Computed values

Ta5Ge3C (space group P6_3/mcm, hexagonal) | r²SCAN | ρλ along the worst axis 36.4 ×10⁻¹⁶ Ω m²
Nb7Pt (space group R-3m) | r²SCAN | average net Bader charge per Nb atom 0.24 e | average net Bader charge per Pt atom -1.71 e
Ca2CuP (space group Amm2) | r²SCAN | electronic DOS at the Fermi energy 0.33 per eV per atom
KAu3TiSe4 (space group P-43m, cubic) | r2SCAN+rVV10 | heat of formation -0.59 eV atom⁻¹
MnCo4Al3 (space group Pmmm, orthorhombic) | r²SCAN | heat of formation -0.43 eV atom⁻¹
SrCaTi2O6 (space group Pmc2_1, orthorhombic) | r²SCAN | electron effective mass along the a axis 0.72 m0 | effective mass of electrons along the crystallographic c axis 1.2 m0 | electron effective mass along [010] 1.4 m0
(10-12) Ti10Si3As3 surface (space group P-62m, hexagonal) | r²SCAN | E_surf 1.78 J/m²
perovskite TmVO3 | r2SCAN+U | mean phonon frequency ⟨ω⟩ for Tm atoms 129 cm^-1 | mean phonon frequency ⟨ω⟩ for V atoms 316 cm^-1 | mean phonon frequency ⟨ω⟩ for O atoms 436 cm^-1
Ni7Si (space group Fm-3m), +2.4% uniaxial strain along [111] | LDA | net magnetic moment μ 0.27 Bohr magnetons per atom
YFe2Si2B (space group P4/mmm) | r2SCAN+SOC | m_orb(B) for M ∥ c -0.002 Bohr magnetons | orbital magnetic moment of boron with spins along the a axis 0.001 Bohr magnetons
CrIrO4 (space group Cmmm) | r²SCAN | density ρ 8.42 g/cm³ | E_hull (compound itself excluded from the hull) 2 meV atom⁻¹ | E_coh 5.24 eV atom⁻¹ | D(E_F) 0.28 per eV per atom
LaPtGaN (space group P4/nmm, tetragonal) | PBEsol | frequency of the lowest Γ-point optical mode (negative values denote imaginary frequencies) 81.65 cm^-1 | phonon contribution to the basal-plane electrical resistivity at 300 K 23.22 uOhm cm | ρ_c (phonon-limited, 300 K) 39.21 uOhm cm | electron-phonon coupling strength λ 0.539 | electron mean free path (EMFP) at 300 K 6.841 nm
Cs2Rh2Cu4As5 (space group I4/mmm, tetragonal) | r²SCAN | average volume per atom 22.0 Å^3/atom
K2HfBr2Cl4 (space group C2/m, monoclinic) | r2SCAN+rVV10 | occupied Cl 3p band centre relative to the VBM -1.62 eV
CdI2-type VCl2 (space group P-3m1) | vdW-DF-cx | lattice constant a 3.443 Å | lattice parameter c 5.970 Å [measured: a = 3.601, c = 5.835 Å (CdI2 type)]
largely disordered PbTi/amorphous HfO2 interface, with 2 O/nm² at the interface | r²SCAN (remark: a learned potential made the glass) | work function of the separated electrode 3.924 eV | W_sep (unrelaxed) 2.796 J/m²
kesterite Ag2ZnSnTe4, antisite Sn on the Zn sublattice (Sn_Zn) | r2SCAN+rVV10 with HSE06 band edges (remark: further charges may be stable) | ZPL (h⁺ capture at q = 0) 0.53 eV | relaxation energy for hole capture in charge state 0 0.31 eV | average phonon energy for hole capture in charge state 0 10 meV | classical hole capture barrier (q = 0) 0.04 eV
ZnGa6Al12 (space group R-3, rhombohedral) | r²SCAN | plasma energy 6.55 eV | Fermi-surface rms average of v_F 8.72 ×10⁵ m/s | ρλ 11.0 ×10⁻¹⁶ Ω m² | lowest Drude plasma frequency 6.32 eV | maximum plasma energy ħω_p 6.66 eV | ρλ product along the best axis 10.7 ×10⁻¹⁶ Ω m²
Na2CuCrF7 (space group Pnma, orthorhombic) | r2SCAN+U | elastic stiffness C11 83.9 GPa | elastic stiffness C12 33.3 GPa | elastic stiffness C13 39.6 GPa | elastic stiffness C22 98.7 GPa | elastic stiffness C23 22.3 GPa | elastic stiffness C33 91.2 GPa
Sc3Zr3Al2 (space group Pmmm, orthorhombic) | r²SCAN | Sc 3d electron count per atom (filled states) 1.8 | mean energy of the filled scandium 3d states measured from the Fermi level -1.25 eV | Zr 4d electron count per atom (filled states) 3.2 | mean energy of the filled zirconium 4d states measured from the Fermi level -1.33 eV | Al 3p electron count per atom (filled states) 2.6 | mean energy of the filled aluminum 3p states measured from the Fermi level -2.05 eV
TiOCl (space group Pmmn, orthorhombic) | rVV10, Reuss's bound, as under hydrostatic pressure | bulk modulus B_0 34 GPa [measured: bulk modulus = 31 GPa (orthorhombic layered oxyhalide, ambient-pressure phase, 300 K, synchrotron x-ray powder diffraction)]
TiFe6Al5 (space group C2/m, monoclinic) | r²SCAN | d_NN(Fe–Al) 2.43 Å | shortest Fe–Fe distance 2.43 Å | d_NN(Ti–Fe) 2.52 Å
NdCd (space group Pm-3m) | r²SCAN | average volume per atom 28.3 Å^3/atom
TlIn5I6 (space group C2/m) | r2SCAN+rVV10 | Bader volume averaged over Tl sites 33.5 Å3 | Bader volume averaged over In sites 32.1 Å3 | Bader volume averaged over I sites 49.5 Å3
Tl2V3Br8 (space group C2/m, monoclinic) | r2SCAN+U+rVV10 | hull distance 58 meV atom⁻¹ | density ρ 5.01 g/cm³ | SOC-corrected formation energy -1.051 eV atom⁻¹
Sn2PbSiO8 (space group Cmmm) | B1WC | computed E_g (direct) 1.679 eV
Mg5CuNi2O8 (space group P4/mmm, tetragonal), neutral missing O atom (V_O) (next to 2 Cu and 4 Mg), 32-atom cell, chemical potentials of the pure elements | r²SCAN | formation energy E_f 4.72 eV
Sr2Sc2Sn2O (space group I4/mmm), temperature: 300, mass of: Sc, mass: 300.0 | Boltzmann equation in r2SCAN, with Sc's mass set to 300 | average phonon linewidth-to-frequency ratio at 300 K from the r2SCAN Boltzmann transport equation with the mass of one element modified 3.26 % | share of κ_lat due to interband phonon tunnelling at 300 K (r2SCAN, Boltzmann equation, mass substitution on one element) 3.75 % | four-phonon contribution to the total scattering rate of heat-carrying phonons at 300 K with one element's mass modified (BTE, r2SCAN) 14.3 % | mean free path above which phonons carry half of the heat at 300 K (Boltzmann transport equation, r²SCAN, altered mass for one element) 12.2 nm
Mg2CrWO6 (space group P1) | r2SCAN+U | elastic stiffness C11 338 GPa | elastic stiffness C12 136 GPa | elastic stiffness C13 125 GPa | elastic stiffness C22 322 GPa | elastic stiffness C23 136 GPa | elastic stiffness C33 307 GPa
Ba3Sb4 (space group P41) | the learned potential PET-MAD, at its own relaxed structure and not DFT's | equilibrium volume predicted by a machine-learned interatomic potential 40.74 Å^3/atom | MLFF-predicted E_form after MLFF relaxation -1.003 eV atom⁻¹ | formation energy with respect to competing phases, with relaxations and energies from the same ML interatomic potential 103 meV atom⁻¹
Ba2LuFeO6 (space group Fm-3m) | HSE06 (remark: not the ground state; without LO-TO splitting) | highest-frequency Γ mode without LO–TO splitting 712 cm^-1
LaAg2Sn2 (space group P4/nmm, tetragonal) | r²SCAN | energy width ΔE of the hyperbolic window 0.00 eV | absorptive part ε_2 of the interband dielectric function averaged from 800 to 2500 nm 27